Computed values

Within r²SCAN, CrB-type AlHf is found to have an energy above the convex hull of 20 meV atom⁻¹, a cohesion energy of 5.43 eV/atom, a total density of states (TDOS) at EF of 0.51 per eV per atom, a γ_band of 2.42 mJ/(mol K²), a ρ_calc of 9.09 g/cm3 and an energy of formation including the spin-orbit interaction of -0.456 eV/atom. In the lab, it shows a density of 9.042 g/cm³ (X-ray) and a formation enthalpy of -79.79 kJ/mol (direct synthesis calorimetry). Au5Sn:Zn (1 Zn_Sn per 4 Sn sites) was studied in r²SCAN, where its volume change vs. the unreacted elements equals -3.24 %, its heat of formation (ΔH_form) equals -0.0380 eV/atom and its E(compound) − E(competing phases) equals 0.035 eV/atom. CuMgScSe3 (Cmcm) was studied in r²SCAN, where its heat capacity Cv at 50 K equals 54.0 J/(mol K), its heat capacity Cv at 100 K equals 105.6 J/(mol K), its heat capacity Cv at 200 K equals 135.6 J/(mol K), its heat capacity Cv at 298 K equals 142.8 J/(mol K), its heat capacity Cv at 600 K equals 148.2 J/(mol K) and its heat capacity Cv at 1000 K equals 148.8 J/(mol K). Within PBEsol+DMFT, tetragonal NbTaSi2P2 (No. 99) is found to have a γel of 3.012 mJ/(mol K²). Within r2SCAN+rVV10, orthorhombic RuBrCl2 (No. 40) is found to have an energy above the convex hull of 9 meV atom⁻¹, a cohesion energy of 3.38 eV/atom, a total density of states (TDOS) at EF of 0.58 per eV per atom, a γ_band of 5.48 mJ/(mol K²) and a ρ_calc of 4.44 g/cm3. orthorhombic Pb2GeSi7 (No. 44) was studied in PBEsol, where its frequency of the lowest Γ-point optical mode (negative values denote imaginary frequencies) equals 30.79 cm^-1, its linear CTE α_avg (300 K) equals 2.052 ppm/°C, its mode-averaged Grüneisen parameter at T = 300 K equals 0.281, its heat capacity at 300 K under constant pressure equals 217.5 J/(mol K) and its entropy S at T = 298.15 K equals 295.4 J/(mol K). Within r²SCAN, Sc3Zn2Ga3 (Cmcm) is found to have an energy above the convex hull of 48 meV atom⁻¹, a cohesion energy of 3.53 eV/atom, a total density of states (TDOS) at EF of 0.40 per eV per atom, a γ_band of 7.52 mJ/(mol K²) and a ρ_calc of 5.48 g/cm3. Within r²SCAN, hexagonal Ga3Mg6Sr2 (No. 189) is found to have an energy above the convex hull of 71 meV atom⁻¹, a cohesion energy of 2.25 eV/atom, a total density of states (TDOS) at EF of 0.57 per eV per atom, a γ_band of 14.7 mJ/(mol K²) and a ρ_calc of 3.10 g/cm3.